[BEEF-vdW] Co2PtNi8 (C2/m), (001) surface, 10.7 Å film: density of states N(E) averaged over approximately EF ± 0.2 eV = 1.280 states/eV per atom, spin polarisation of the electronic states near the Fermi level = -74.74 %, max. atomic spin moment ms = 1.960 μB
[DFT (r2SCAN)] TiW (Amm2, orthorhombic): density of states N(E) averaged over approximately EF ± 0.2 eV = 1.007 states/eV per atom
[LDA (VWN)] Ta3RuN4 (P-6m2, hexagonal): density of states N(E) averaged over approximately EF ± 0.2 eV = 0.456 states/eV per atom
[WC] La2Pt3ZnSb4 (P-4m2, tetragonal): density of states N(E) averaged over approximately EF ± 0.2 eV = 0.273 states/eV per atom
[DFT-PBEsol] V6RhGa (Pm-3, cubic), ε_biax = -1.5% in the (110) plane: density of states N(E) averaged over approximately EF ± 0.2 eV = 1.087 states/eV per atom, energy difference ΔE with respect to the unstrained lattice = 6.837 meV atom⁻¹, average in-plane normal stress (+ tensile, − compressive) = -5.537 GPa
[DFT (r2SCAN)] Rh2CoSb (I4/mmm, tetragonal): density of states N(E) averaged over approximately EF ± 0.2 eV = 0.307 states/eV per atom, Fermi-surface average of vF = 6.403 10⁵ m/s, spin polarisation of the electronic states near the Fermi level = 5.52 %, max. atomic spin moment ms = 1.969 μB; vs measured: ordered moment 2.24 μB (tetragonal D022 Heusler, single crystal, for Co, 10 K, single-crystal neutron diffraction)
[SG4] TaNbZn (P4/nmm, tetragonal): density of states N(E) averaged over approximately EF ± 0.2 eV = 0.975 states/eV per atom
[DFT (r2SCAN)] RhCuTe4 (P2/m, monoclinic), [100] axis strained uniaxially by -0.8%: density of states N(E) averaged over approximately EF ± 0.2 eV = 0.307 states/eV per atom, energy difference ΔE with respect to the unstrained lattice = 0.275 meV atom⁻¹, tension-positive uniaxial stress = -0.376 GPa
[DFT-PBEsol] Ca3Zn2Ge4 (010) surface (C2/m, monoclinic), 6.3 Å slab: density of states N(E) averaged over approximately EF ± 0.2 eV = 0.522 states/eV per atom
[DFT-PBEsol] HfCoSi3 (100) surface (Cmmm, orthorhombic), 7.6 Å slab: density of states N(E) averaged over approximately EF ± 0.2 eV = 0.615 states/eV per atom
[HSEsol] NbTi2SSe5 (P3m1), +3% biaxial strain in the (0001) plane: density of states N(E) averaged over approximately EF ± 0.2 eV = 0.312 states/eV per atom
[DFT (LDA)] Ta10Nb, (001)-oriented slab, film thickness ~7 Å, {510}-oriented with respect to the parent cubic axes, W in place of the outermost Ta: density of states N(E) averaged over approximately EF ± 0.2 eV = 0.994 states/eV per atom
[DFT-PBEsol] TaW7 (Cmmm, orthorhombic): density of states N(E) averaged over approximately EF ± 0.2 eV = 0.399 states/eV per atom, Hill shear modulus = 150.0 GPa, Hill-averaged Young's modulus = 387.6 GPa, ΔE relative to Immm = -0.42 meV atom⁻¹, Poisson's ratio (Voigt–Reuss–Hill average) = 0.292, longitudinal wave speed cL in a polycrystal = 5.155 km s⁻¹
[hybrid DFT (HSE06)] Ca2PdIn (110) surface (P4/mmm, tetragonal), 5.0 Å slab: density of states N(E) averaged over approximately EF ± 0.2 eV = 0.374 states/eV per atom
[DFT (r2SCAN)] HFeOSe (Pm, monoclinic), ε_biax = -3% in the (010) plane: density of states N(E) averaged over approximately EF ± 0.2 eV = 0.187 states/eV per atom, max. atomic spin moment ms = 3.831 μB, energy difference ΔE with respect to the unstrained lattice = 6.258 meV atom⁻¹, average in-plane normal stress (+ tensile, − compressive) = -2.432 GPa
[MS-B86bl] Cu3GaS4 (I-42m): density of states N(E) averaged over approximately EF ± 0.2 eV = 0.680 states/eV per atom
[DFT-PBEsol] Mg5Co (P4/mmm): density of states N(E) averaged over approximately EF ± 0.2 eV = 0.526 states/eV per atom, ħω_p (directional average) = 5.358 eV, ab-plane unscreened plasma frequency = 5.291 eV, unscreened plasma frequency along c = 5.489 eV, orientation-averaged ρλ product = 12.61 10⁻¹⁶ Ω m², basal-plane ρλ = 13.45 10⁻¹⁶ Ω m²
[hybrid DFT (HSE06)] BaBi3 (311) surface (Pm-3m, cubic), 6.1 Å slab: density of states N(E) averaged over approximately EF ± 0.2 eV = 0.308 states/eV per atom
[rSCAN] CaCuP (P63/mmc): density of states N(E) averaged over approximately EF ± 0.2 eV = 0.090 states/eV per atom
[DFT (r2SCAN)] Rh3Li2 (R-3m, rhombohedral): density of states N(E) averaged over approximately EF ± 0.2 eV = 0.878 states/eV per atom
[BEEF-vdW] Ir5CoAl4 (P4/mmm, tetragonal): density of states N(E) averaged over approximately EF ± 0.2 eV = 0.495 states/eV per atom, spin polarisation of the electronic states near the Fermi level = -56.34 %, max. atomic spin moment ms = 2.029 μB
[DFT-PBEsol] MoCuAl4 (I4/mmm): density of states N(E) averaged over approximately EF ± 0.2 eV = 0.161 states/eV per atom, Hill shear modulus = 71.77 GPa, Hill-averaged Young's modulus = 177.2 GPa, C11 = 156.5 GPa, C12 = 91.92 GPa, C13 = 58.99 GPa
[TASK] cubic Laves phase NbCr2, [110] axis strained uniaxially by -2.4%: density of states N(E) averaged over approximately EF ± 0.2 eV = 0.928 states/eV per atom
[MS-B86bl] Ti5Mo3 (P4/mmm), -0.75% uniaxial strain along [001]: density of states N(E) averaged over approximately EF ± 0.2 eV = 1.546 states/eV per atom
[MGGAC] HgInAs (C2/m, monoclinic), [001] axis strained uniaxially by +2.4%: density of states N(E) averaged over approximately EF ± 0.2 eV = 0.325 states/eV per atom
[HISS] Ba2Cu4Sn3Bi (P-4m2, tetragonal) (remark: doubtful): density of states N(E) averaged over approximately EF ± 0.2 eV = 0.433 states/eV per atom
[DFT-PBEsol] NbNi3 (Pmmn), +2% uniaxial strain along [010], other dimensions held: density of states N(E) averaged over approximately EF ± 0.2 eV = 0.680 states/eV per atom, energy difference ΔE with respect to the unstrained lattice = 5.672 meV atom⁻¹, tension-positive uniaxial stress = 7.305 GPa
[DFT (r2SCAN)] BaMg2AgAl (I4mm): density of states N(E) averaged over approximately EF ± 0.2 eV = 0.649 states/eV per atom, ħω_p (directional average) = 3.776 eV, ab-plane unscreened plasma frequency = 3.352 eV, unscreened plasma frequency along c = 4.504 eV, orientation-averaged ρλ product = 20.90 10⁻¹⁶ Ω m², basal-plane ρλ = 22.74 10⁻¹⁶ Ω m²
[DFT (r2SCAN)] BaRu3Ni2 (P6/mmm): density of states N(E) averaged over approximately EF ± 0.2 eV = 1.499 states/eV per atom, Hill shear modulus = 24.87 GPa, Hill-averaged Young's modulus = 70.84 GPa, C11 = 175.3 GPa, C12 = 163.3 GPa, C13 = 122.4 GPa
[TM] Tl5Sn3 (P4/mmm, tetragonal): density of states N(E) averaged over approximately EF ± 0.2 eV = 0.488 states/eV per atom
[DFT (LDA)] Mg6ZnGa (Pm-3): density of states N(E) averaged over approximately EF ± 0.2 eV = 0.303 states/eV per atom
[SCAN] purple plague (AuAl2) (Fm-3m), -1.5% biaxial strain in the (111) plane: density of states N(E) averaged over approximately EF ± 0.2 eV = 0.286 states/eV per atom, Fermi-surface average of vF = 11.21 10⁵ m/s, energy difference ΔE with respect to the unstrained lattice = 5.670 meV atom⁻¹, average in-plane normal stress (+ tensile, − compressive) = -3.281 GPa